MACE-MPA-0 (machine-learned potential) predicts that HgPb5Se3Te3 (P3m1) has a cell volume per atom of 32 Å^3/atom. r2SCAN gives Cr4W5V (P4/mmm) a cell volume per atom of 14 Å^3/atom. r2SCAN predicts that AlCu4W (Cmmm) has a cell volume per atom of 13 Å^3/atom. r2SCAN gives ReK4CsO6 (C2/m) a cell volume per atom of 18 Å^3/atom. r2SCAN predicts that La4Al2S (C2/m) has a cell volume per atom of 31 Å^3/atom. r2SCAN gives LiH3As2O7 (C2/m) a cell volume per atom of 10 Å^3/atom. r2SCAN+U+rVV10 gives MoSe6ICl6 (P-1) a cell volume per atom of 27 Å^3/atom. r2SCAN predicts that GaAgSr2 (P2_1/m) has a cell volume per atom of 32 Å^3/atom. SCAN gives Au2Ta (P6/mmm) a cell volume per atom of 17 Å^3/atom. PBEsol predicts that Cs2SiP2 (Ibam) has a cell volume per atom of 32 Å^3/atom. Measurements on it find a volume of 32.66 Å³/atom (diffraction). r2SCAN+D4 gives dibismuth triselenide (Bi2Se3) (Fd-3m) a cell volume per atom of 38 Å^3/atom. In the lab, Bi2Se3 (R-3m) shows a volume of 28.38 Å³/atom (diffraction). r2SCAN+rVV10 predicts that Ti6Sc13RbS32 (P2/m) has a cell volume per atom of 24 Å^3/atom. PET-OMat-S (machine-learned potential) gives HfMn2Ni9 (P4/mmm) a cell volume per atom of 12 Å^3/atom. r2SCAN+U predicts that CuAgCs2F6 (I4/mmm) has a cell volume per atom of 17 Å^3/atom. r2SCAN predicts that InSbO3 (Pna2_1) has a cell volume per atom of 14 Å^3/atom. HSE12 gives CoRu7 (Fm-3m) (ε_biax = +0.8% in the (001) plane) a cell volume per atom of 13 Å^3/atom. MACE-MPA-0 (machine-learned potential) predicts that GaCoNi2O6 (R3) (ε_biax = +1% in the (0001) plane) has a cell volume per atom of 10 Å^3/atom. MACE-MPA-0+D3(BJ) (machine-learned potential) gives HfTeHBr (R3m) a cell volume per atom of 20 Å^3/atom. HSE06 gives Mg2SeTe (P4/mmm) a cell volume per atom of 23 Å^3/atom. r2SCAN predicts that V3GeCN (P-3m1) has a cell volume per atom of 11 Å^3/atom. r2SCAN predicts that Cd2Sm (P6/mmm) has a cell volume per atom of 25 Å^3/atom. As measured, Cd2Sm (P-3m1) has a volume of 24.75 Å³/atom (diffraction). r2SCAN gives SnPd2S3 (P-3m1) a cell volume per atom of 19 Å^3/atom. r2SCAN+rVV10 predicts that ZnAl2TaS6 (I41md) has a cell volume per atom of 19 Å^3/atom. rev-vdW-DF2 predicts that elemental sulfur (S) (Cmcm) has a cell volume per atom of 24 Å^3/atom. Experiment gives S (Fddd) a volume of 26.15 Å³/atom (293 K, diffraction).